Computed values

| Formula | Space group | System | experiment | Theory | Remark | Result |
|---|---|---|---|---|---|---|
| CuSb2Xe4F20 | I-4 | - | - | r²SCAN+rVV10 | - | V/N 18 Å^3/atom |
| PrPt3Be | P4mm | - | - | PBE | - | ρ 13.87 g/cc; decomposition energy (negative if stable) 31 meV/atom; electronic DOS g(E_F) 0.39 per eV per atom |
| anatase-type SnO2 | - | - | SnO2 (P42/mnm): band gap = 3.6 eV (300 K, optical) | PBEsol | - | computed min. direct gap 1.864 eV |
| BaCuSF | P4/nmm | - | - | r²SCAN+rVV10 | - | V/N 19 Å^3/atom |
| ZnTe grown in a hydrogen ambient (10^0 bar, 1000 °C, anion share 0.2) with P at a doping level of 10^19.6 cm⁻³ and given a post-growth anneal at 400 °C | - | - | - | HSE (33% exact exchange) defect energies in mass action | - | log10 of the free hole concentration p in cm⁻³ 19.56; common logarithm of the compensating charge per cubic centimetre 18.34; log10 dopant solubility [cm^-3] 19.72; supersaturation of the dopant -0.0572 eV |
| Tl2Ag2ThTe4 | C2/m | - | - | r²SCAN+rVV10 | - | bulk modulus (K) 36 GPa; modulus of rigidity (G) 17 GPa; tensile modulus 43 GPa |
| InSb | - | (10-10) film, about 12 Å thick | - | PBEsol | - | computed energy gap 0.6 eV |
| GeSi5 | P3m1 | under 2 GPa pressure | - | PBEsol0 | - | computed min. direct gap 2.891 eV |
| NaCu4O4 | P-3m1 | - | - | SCAN | doubtful | density of states within about 0.4 eV of the Fermi energy 0.634 states/eV per atom |
| Sr2Mn2CmO7 | I4/mmm | - | - | r2SCAN | - | largest atom-resolved magnetic moment 6.64 μ_B; magnetisation μ_0M 0.00 T; absolute spin polarisation at the Fermi level 100 %; energy change from FM to the most stable non-FM ordering -7 meV per magnetic atom |
| zinc-blende GaN | F-43m | - | static permittivity = 9.3 (zincblende) | PBE | - | total (electronic + ionic) dielectric constant 11 |
| zincblende ZnS | - | ε_biax = -1% in the (001) plane | unstrained ZnS (β, F-43m): density = 4.09 g/cm³ (300 K) | PBEsol | - | ρ 4.240 g/cc; average nearest-neighbor distance ⟨d_NN⟩ 2.314 Å; shortest Zn–X distance (X in the first shell) 2.314 Å; maximum first-shell Zn–neighbour separation r_max 2.314 Å; out-of-plane strain normal to (001) 1.201 % |
| K2LiCoH6 | Fm-3m | - | - | r2SCAN | - | ρ 2.24 g/cc; decomposition energy (negative if stable) 85 meV/atom; cohesive energy 2.50 eV/atom |
| Ti2Rh | I4/mmm | - | - | r2SCAN | - | width of the hyperbolic energy window 0.00 eV; metric chroma (C*) 8; L* colour parameter 84; redness (a*) -4; b* 7; minimum plasma energy over polarizations 3.24 eV |
| BN | P-6m2 | started as P-6m2 | BN (hexagonal (h-BN), P63/mmc): smallest direct gap = 6.4 eV (film, 300 K, photocurrent spectroscopy) | LDA | - | computed min. direct gap 4.271 eV |
| HF with trifluoroacetic acid, 230 °C, 10000 Pa | - | - | - | PySCF (B3LYP, small basis) | the pressure is the additive's, beside 1,000 Pa of HF | helper saddle energy (nitride) -0.44 eV; branching fraction of the additive-assisted channel in nitride etching 0.95; common logarithm of the nitride etching rate in nanometres per minute -1.11; log₁₀ of the selectivity S for nitride 3.24 |
| Ba5Cu42P10 | P4/mmm | - | - | r2SCAN | - | ρ 7.09 g/cc; decomposition energy (negative if stable) 9 meV/atom; cohesive energy 3.93 eV/atom; electronic DOS g(E_F) 0.29 per eV per atom |
| RuPtAgTi | F-43m | - | - | PBEsol | - | formation enthalpy -0.2 eV/atom |
| PdTe2 | P-3m1 | - | - | WC | - | in-plane ρ_0 × λ (⊥ c) 12.05 10⁻¹⁶ Ω m²; ρ_0 × λ (∥ c) 13.12 10⁻¹⁶ Ω m² |
| K2TaNbO6 | P4/mmm | ε_biax = +1% in the (110) plane | - | PBE | - | lowest optical-branch frequency at the BZ center (negative for an imaginary mode) -221.3 cm-1 |
| Li6NiCl8 | Fm-3m | - | - | r²SCAN+U | - | V/N 18 Å^3/atom |
| TiMoN | R3m | on the lattice of TiMoC | - | RPBE | - | density of states within about 0.2 eV of the Fermi energy 0.588 states/eV per atom; average band velocity magnitude at E_F 3.344 10⁵ m/s |
| AlBP2 | P-4m2 | ε_biax = -1.5% in the (110) plane | - | PBEsol | - | lowest optical-branch frequency at the BZ center (negative for an imaginary mode) 173.6 cm-1 |
| MnSnH3 | Cmcm | two-dimensional crystal, 2-layer | - | PBE+D3(BJ) | doubtful | cleavage energy 0.6 J m⁻² |